We ran r2SCAN+rVV10 on NaLi2NpI6 [No. 146] and found that its cohesive energy is 3.18 eV/atom, its density is 4.86 g/cm³ and its formation energy with spin-orbit coupling is -1.340 eV/atom.

When Cmc21 Gd3GaO6(110) on P-3m1 CaMg2Sb2(10-11) is calculated with r2SCAN+rVV10, the work of separation is 1.09 J/m², the shortest distance across is 1.95 Å and the interface dipole is -1.26 eV.

When Ti2WZn [P4/mmm] is calculated with r2SCAN, the mean interband ε2 from 800 to 2500 nm is 33.

When Ca2YIn9 [No. 123] is calculated with r2SCAN (remark: metallic, and in good metals electrons carry most of the heat), the bulk over shear modulus is 1.80, the longitudinal sound speed is 3.54 km/s, the transverse sound speed is 2.00 km/s, the mean sound speed is 2.22 km/s, the Debye temperature is 226 K and the minimum lattice thermal conductivity is 0.49 W/(m K).

When the (001) surface of wilkmanite (Ni3Se4) [C2/m] (5.3 Å film) is calculated with r2SCAN, the calculated band gap is 0.00 eV. When bulk Ni3Se4 (C2/m) is measured, the band gap is 0 eV (metallic, no gap).

We ran r2SCAN on Mg3Pd5 [No. 55] and found that its volume is 15.4 Å³ per atom.

We ran HISS on chalcopyrite zinc tin arsenide and found that its calculated widest gap near the Fermi level is 1.126 eV and its calculated gap between filled and empty levels is 1.126 eV. When it is measured, the band gap is 0.7 eV.

When Ca2CuP2 [No. 12] is calculated with r2SCAN, the nearest neighbours (P–P) is 2.25 Å, the nearest neighbours (Cu–P) is 2.27 Å and the nearest neighbours (Ca–P) is 2.91 Å.

When DyTi2Ga4 [I4/mmm] is calculated with r2SCAN (remark: metallic, and in good metals electrons carry most of the heat), the bulk over shear modulus is 1.66, the longitudinal sound speed is 5.07 km/s, the transverse sound speed is 2.93 km/s, the mean sound speed is 3.25 km/s, the Debye temperature is 372 K and the minimum lattice thermal conductivity is 0.90 W/(m K).

When electrons in LaMgAuP2 [P3m1] is calculated with r2SCAN + spin-orbit coupling (remark: The undoped crystal's own electrons and holes change the coefficient by 10 μV/K or more up to 10¹⁸ per cm³ at 600 K and up to 10¹⁹ at 900 K, and the second set's often at heavier doping and lower temperature too. Those values hang on the gap, and on giving electrons and holes the same relaxation time. r2SCAN usually makes a gap too narrow. HSE06 gives these bands a gap of 0.81 eV), the highest power factor over relaxation time (300 K) is 15 ×10¹⁰ W/(m K² s), the highest power factor over relaxation time (600 K) is 35 ×10¹⁰ W/(m K² s) and the highest power factor over relaxation time (900 K) is 59 ×10¹⁰ W/(m K² s).

When Te incorporated on the I sublattice in NdBi2O4I [No. 123] is calculated with r2SCAN with HSE06 band edges (remark: 4f levels left out), the transition level above valence band (0/-1) is 1.19 eV and the transition level below conduction band (0/-1) is 0.86 eV.

We ran PBE on wurtzite-stannite Li2CdGeS4 and found that its volume is 21.8 Å³ per atom. Experimentally, it has a volume of 21.10 Å³/atom (296 K, diffraction).

We ran r2SCAN on Ca3Mg2In9 [Immm] and found that its states at the Fermi level is 0.40 per eV per atom.

When Zr3RhAu2Zn3 [No. 189] is calculated with r2SCAN, the plasma frequency is 3.05 eV, the rms Fermi velocity is 3.35 ×10⁵ m/s, the resistivity times mean free path is 20.5 ×10⁻¹⁶ Ω m², the lowest plasma frequency is 2.21 eV, the highest plasma frequency is 4.26 eV and the resistivity times mean free path along best axis is 10.3 ×10⁻¹⁶ Ω m².

When Cu2TiSe2Te [Imm2] (+3% biaxial strain in the (001) plane) is calculated with HSE06, the calculated band gap is 1.15 eV.

When Sn incorporated on the Bi sublattice in BiCuW2O8 [No. 2] (in the growth that favours it most) is calculated with r2SCAN with HSE06 band edges, the formation energy with Fermi level in mid gap is 1.15 eV.

When Fe2Pt5Ni3 [No. 12] is calculated with EAM (force field), the volume is 12.7 Å³ per atom.

We ran HSE12s on YCuTe2 [C2/m] and found that its mean electron effective mass is 0.54 electron masses.

We ran SevenNet-l3i5 (machine-learned potential) on Ga3Al2P2Sb3 [No. 119] and found that its volume is 25.9 Å³ per atom.

When Sr4FeIrO8 [No. 65] is calculated with r2SCAN, the formation energy is -2.37 eV per atom.

We ran r2SCAN+rVV10 on C9H18N4O5 [P21] and found that its hole mass (along a) is 0.96 m_e.

When cobalt(II) tetrafluoroborate (Co(BF4)2) [No. 15] is calculated with HSE06, the calculated band gap is 5.50 eV.

When BaPd2Sb [No. 59] is calculated with r2SCAN+rVV10, the permittivity at 633 nm (ε1) is 5.1 and the permittivity at 633 nm (ε2) is 12.

We ran r2SCAN on Ce2SbON [No. 119] and found that its electron density of states mass is 26 m_e, its effective density of conduction states at 300 K is 3.4e+21 per cm³, its distance to the next conduction band is 0.00 eV, its hole mass is 0.88 m_e, its hole density of states mass is 2.5 m_e and its effective density of valence states at 300 K is 9.6e+19 per cm³.